DFT results

Formula  Space group  System  experimental value  Method  Remark  Result
β-gallium oxyhydroxide  -  -  -  r2SCAN meta-GGA  -  highest polar longitudinal frequency 2968 cm-1
tetragonal tungsten oxide tetrafluoride  I4  hydrogen at an interstitial site  -  r2SCAN+rVV10 with HSE06 band edges  further charges may be stable  transition level above valence band (+1/0) 3.93 eV; transition level below conduction band (+1/0) 2.35 eV
monoclinic C3H6N4O  P21/c  -  volume 9.53 Å³/atom (292 K, diffraction)  r2SCAN+rVV10  -  volume 8.8 Å³ per atom
monoclinic CsRb3Hg2Sn2  Pm  -  -  r2SCAN meta-GGA  -  calculated least direct gap 0.50 eV; calculated band gap with spin-orbit coupling 0.42 eV
BaGa2B2O7  Cmcm  (110) surface, ending in O over GaO2  -  r2SCAN meta-GGA  -  filled surface states above valence top 0.37 eV; tensile surface stress averaged over directions 0.9 N/m
tetragonal ZrNb4Mn5  P4/mmm  -  -  PET-OMat-S (machine-learned potential)  -  volume 14.8 Å³ per atom
Ca2HfTiO6  P21/c  holes  -  r2SCAN with spin–orbit coupling  -  Seebeck coefficient at 300 K (doping 1e+18 per cm³) 624 μV/K; Seebeck coefficient at 300 K (doping 1e+19 per cm³) 428 μV/K; Seebeck coefficient at 300 K (doping 1e+20 per cm³) 247 μV/K; Seebeck coefficient at 300 K (doping 1e+21 per cm³) 128 μV/K
non-crystalline Ge30Te20S50  -  -  -  r2SCAN+rVV10  a learned potential made the glass; its conductivities tend to be high  Cahill-Pohl minimum thermal conductivity at 300 K 0.31 W/(m K); Cahill-Pohl minimum thermal conductivity at high temperature 0.32 W/(m K); longitudinal speed of sound 2.57 km/s; transverse speed of sound 1.47 km/s
CaNiAs2  I-4m2  -  -  r2SCAN meta-GGA  -  interband ε2 (0.5 eV) 38; interband ε2 (0.75 eV) 20; interband ε2 (1 eV) 11; interband ε2 (1.25 eV) 10; interband ε2 (1.5 eV) 9.3; interband ε2 (2 eV) 12
monoclinic Ca3Pd7Ge4  C2/m  -  -  r2SCAN meta-GGA  -  reflectance (450 nm) 50 %; reflectance (550 nm) 54 %; reflectance (633 nm) 57 %; reflectance (650 nm) 58 %
tetragonal Mg7In  I4/mmm  -  -  r2SCAN meta-GGA  -  resistivity times mean free path along worst axis 13.5 ×10⁻¹⁶ Ω m²
orthorhombic Co2MnO3  Cmc21  -  -  r2SCAN+U  -  density 4.94 g/cm³
monoclinic Ca2MnSbO6  P21/m  T = 300 K  -  r2SCAN+U  -  frequency below which heat is carried (50%) 74 cm-1; frequency below which heat is carried (90%) 269 cm-1
monoclinic LiSrSbS3  P21/c  -  -  r2SCAN meta-GGA  -  rms displacement at 298 K (Li, a) 0.179 Å; rms displacement at 298 K (Li, b) 0.160 Å; rms displacement at 298 K (Li, c) 0.172 Å; rms displacement at 298 K (Sr, a) 0.111 Å; rms displacement at 298 K (Sr, b) 0.117 Å; rms displacement at 298 K (Sr, c) 0.121 Å
monoclinic CsH3Se2O8  P21/c  -  -  r2SCAN meta-GGA  -  elastic constant (C46) -0.7 GPa
tetragonal Ti2Ni2Ga  P4/mbm  -  -  r2SCAN meta-GGA  -  mean Bader charge (Ti) 1.39 e; mean Bader charge (Ni) -1.19 e; mean Bader charge (Ga) -0.41 e
trigonal CsK2At3  P-3m1  (10-10) face, film 18.1 angstroms in thickness  -  DFT-LDA  -  surface electron affinity 2.62 eV
orthorhombic Sr2Al6O11  Pnnm  -  -  r2SCAN meta-GGA  -  energy above hull 0.0 meV/atom; cohesive energy 6.30 eV/atom; density 3.79 g/cm³
In4BiSb2Se  I-42m  -  -  r2SCAN meta-GGA  without LO-TO splitting  highest zone-center phonon 165 cm⁻¹
CsLiHgF6  P-31c  -  -  DFT-LDA  -  density of states within about 0.4 eV of the Fermi level 0.606 states/eV per atom
La5Si3O13  P63/m  (10-11) surface, ending in half a plane of O over La, O, half a plane of O and LaSiO, from the bulk band edges  -  HSE06 hybrid DFT  -  surface ionization energy 2.86 eV
tetragonal Cu2InBSe4  I-4  -  -  r2SCAN with spin–orbit coupling  -  valence split off energy 0.15 eV; valence spin splitting 0.00 meV; valence spin splitting coefficient α 0.09 eV Å; conduction spin splitting 0.00 meV
cubic V2MoCr  F-43m  -  -  r2SCAN meta-GGA  -  formation energy 0.00 eV per atom
Si  Pbam  -  Si (Fd-3m): volume 20.02 Å³/atom (diffraction)  r2SCAN meta-GGA  -  volume 20.9 Å³ per atom